Task: estimate the r2SCAN+rVV10 shifted to the HSE06 gap result for Rb2S5 (P212121, orthorhombic).
Answer: refractive index at long wavelengths 2.08, electronic permittivity 4.32, refractive index at 589 nm 2.20, birefringence at long wavelengths 0.102, birefringence at 589 nm 0.128 and Abbe number 8.8

Task: estimate the DFT-PBEsol result for Na3CrH6 (C2/m) (-0.5% biaxial strain in the (001) plane).
Answer: largest spin moment on one atom 2.641 μB, median energy of the optical transitions 6.010 eV, energy relative to the unstrained cell 0.223 meV/atom and mean in-plane stress, positive in tension -0.327 GPa

Task: estimate the vdW-DF3-opt2, under hydrostatic pressure result for ilmenite TiMgO3.
Answer: bulk modulus 168 GPa
Measurements on TiMgO3 (R-3) find a bulk modulus of 161 GPa (single crystal, high-pressure single-crystal X-ray diffraction).

Task: estimate the DFT-HSE06 result for ZnRh2Ta (Fm-3m, cubic).
Answer: density of states within about 0.2 eV of the Fermi level 0.522 states/eV per atom and mean Fermi velocity 4.066 10⁵ m/s

Q: What does DFT-r2SCAN give for TiLaNbOx glass (Ti:La:Nb = 48:35:17) (remark: a learned potential made the glass)?
A: The static dielectric constant is 25.750.

Task: estimate the DFT-PBEsol result for Zn2La4O (I4/mmm, tetragonal).
Answer: bulk modulus 60 GPa

Q: What does DFT-r2SCAN give for MoSi2N4 (R3m)?
A: The energy of formation is -1.10 eV per atom.

Q: What does PET-OMAD-S (machine-learned potential) give for AlRh2W (P4/mmm, tetragonal)?
A: The shear modulus (Hill average) is 129.0 GPa, the Young's modulus (Hill average) is 327.9 GPa, the elastic constant C11 is 433.9 GPa, the elastic constant C12 is 118.3 GPa, the elastic constant C13 is 175.4 GPa and the elastic constant C33 is 338.6 GPa.

Task: estimate the SevenNet-0 (machine-learned potential) result for Fe11Si (Cmmm).
Answer: energy of formation -0.11 eV per atom

Q: What does r2SCAN shifted to the HSE06 gap give for Al7ScN8 (Cm, monoclinic)?
A: The refractive index at long wavelengths is 2.07, the electronic permittivity is 4.29, the refractive index at 589 nm is 2.11, the birefringence at long wavelengths is 0.027, the birefringence at 589 nm is 0.030 and the Abbe number is 36.

Task: estimate the DFT-r2SCAN result for SnGaPdIrSr (P4/nmm, tetragonal).
Answer: resistivity times mean free path along worst axis 22.9 ×10⁻¹⁶ Ω m²

Task: estimate the r2SCAN+U result for VHfMg2O6 (P1, triclinic).
Answer: quadrupole coupling size (V) 9.97 MHz and highest NQR line (V) 2.13 MHz

Q: What does DFT-HSE06 give for chalcopyrite ZnSiN2 (+2% biaxial strain in the (110) plane, other dimensions held)?
A: The lowest optical phonon at the zone centre (negative if imaginary) is 178.3 cm⁻¹.

Q: What does r2SCAN+rVV10 give for Sn2TeSe (R-3m, rhombohedral)?
A: The mean Bader basin volume (Sn) is 24.6 Å³, the mean Bader basin volume (Te) is 37.0 Å³ and the mean Bader basin volume (Se) is 30.4 Å³.

Q: What does DFT-r2SCAN give for ZnPt2Ni (I4/mmm, tetragonal)?
A: The magnetisation is 0.29 T and the spin polarisation at Fermi level is -57 %.

Q: What does r2SCAN+rVV10 give for CdTlKSe3 (Cc, monoclinic)?
A: The volume is 30.6 Å³ per atom.

Q: What does DFT-r2SCAN give for EuRu2Si2 (I4/mmm)?
A: The states at the Fermi level is 0.66 per eV per atom.

Q: What does r2SCAN+U give for CaVAs2O8 (C2/m, monoclinic)?
A: The electron mass (at 2° from a) is 4.7 m_e, the electron mass (along b) is 6.3 m_e and the electron mass (at 2° from the normal to the ab plane) is 19 m_e.

Q: What does r2SCAN+rVV10 with HSE06 band edges give for interstitial sulfur in PdGeS3 (C2/m, monoclinic) (remark: further charges may be stable)?
A: The zero phonon line (electron capture at charge +2) is 1.86 eV, the relaxation energy (electron capture at charge +2) is 0.43 eV, the mean phonon energy (electron capture at charge +2) is 24 meV, the lower bound on the Huang Rhys factor (electron capture at charge +2) is 17.9, the classical barrier to nonradiative capture (electron capture at charge +2) is 1.22 eV and the emission peak if radiative (electron capture at charge +2) is 1.44 eV.

Task: estimate the MACE-MPA-0 (machine-learned potential) result for Al6PtCoNb4 (P-3m1, trigonal).
Answer: shear modulus (Hill average) 89.02 GPa, Young's modulus (Hill average) 226.4 GPa, highest zone-centre vibration of the computed cell 441.4 cm⁻¹, energy of mixing from Nb2CoAl3 and Nb2PtAl3 in the P63/mmc structure 3.374 meV/atom, Poisson's ratio (Hill average) 0.271 and longitudinal speed of sound in a polycrystal 6.356 km/s

Task: estimate the DFT-r2SCAN result for PtTa (P4/mmm, tetragonal).
Answer: shear modulus 129 GPa, Young's modulus 333 GPa, Poisson ratio 0.29, density 19.4 g/cm³, hydrostatic bulk modulus 267 GPa and universal anisotropy index 1.3

Q: What does DFT-r2SCAN give for Zn2BaAs2 (P-3m1, trigonal) (+1% biaxial strain in the (0001) plane)?
A: The median energy of the optical transitions is 3.515 eV, the energy relative to the unstrained cell is 1.752 meV/atom and the mean in-plane stress, positive in tension is 1.134 GPa.

Q: What does DFT-PBEsol give for Cu2Al2SeS3 (C2) (+2% uniaxial strain along [010])?
A: The lowest optical phonon at the zone centre (negative if imaginary) is 73.44 cm⁻¹.

Q: What does r2SCAN+rVV10 give for BaAlSiN3 (P21)?
A: The energy of formation is -1.47 eV per atom.